| Compound | Symmetry | System | Functional | Remark | Computed energy gap [eV] | experiment |
|---|---|---|---|---|---|---|
| Ba₅In₃HfTa₃O₁₈ | C2/m | - | r2SCANh | - | 3.85 | - |
| SnSiO3 | R3m | - | BLYP+D3(BJ) | doubtful | 0.98 | - |
| CaTi(PO₄)₂ | C2/c | - | HSE06 | - | 4.40 | - |
| KLiY₂Cl₈ | P2/m | - | HSE06 | - | 5.53 | - |
| cubic PbVO₃ | - | - | HSE06 | - | 0.44 | - |
| LiCu₂PS₄ | Pmn2₁ | - | HSE06 | - | 2.77 | - |
| PuTeO5 | Pbcm | - | r2SCAN+rVV10 | - | 1.27 | - |
| HfSe3 | P21/m | +1.5% uniaxial strain along [010], other dimensions held | HSE06+D3 | - | 1.13 | unstrained HfSe3 (P21/m): band gap 1.02 eV |
| Ce2AgAuSi2 | P3m1 | - | PBEsol | - | 0.00 | - |
| Hf₂TaInC | P4/mmm | - | r2SCAN | - | 0.00 | - |
| EuAu₅In | I4̄m2 | - | HSE06 | - | 0.00 | - |
| Sr₅(BO₃)₃Cl | C222₁ | - | PBE0 | - | 6.37 | - |
| Cs₂HfCl₅I | I4mm | - | PBEsol | - | 2.99 | - |
| RbTl₂NpCl₆ | R3 | - | r2SCAN+rVV10 | - | 1.91 | - |
| Rb(H₂SeO₃)(HSeO₃) | P2₁2₁2₁ | - | B3LYP | - | 5.97 | optical gap 4.84 eV (single crystal, 293 K, optical absorption edge) |
| Li₂SrSnTe₄ | I4̄2m | - | WC | - | 0.45 | - |
| Al₅GaP₂As₄ | C2 | - | MGGAC | - | 0.00 | - |
| Cs₃U₃SnS₈ | R3̄m | - | HSE06 | - | 0.74 | - |
| CrSb(SeO₃)₄ | P2₁/c | - | HSE06 | - | 3.97 | - |
| K2MnI2Br2 | C2/m | - | r2SCAN+U+rVV10 | - | 3.62 | - |
| Fe₂PdPt₉ | P4/mmm | - | r2SCAN | - | 0.00 | - |
| SnAs₃ | R3̄m | - | r2SCAN+rVV10 | - | 0.00 | - |
| KGdPdO3 | C2/m | - | HSE06 | - | 2.38 | - |
| C₈H₁₄N₄S | P1̄ | - | HSE06 | - | 4.48 | - |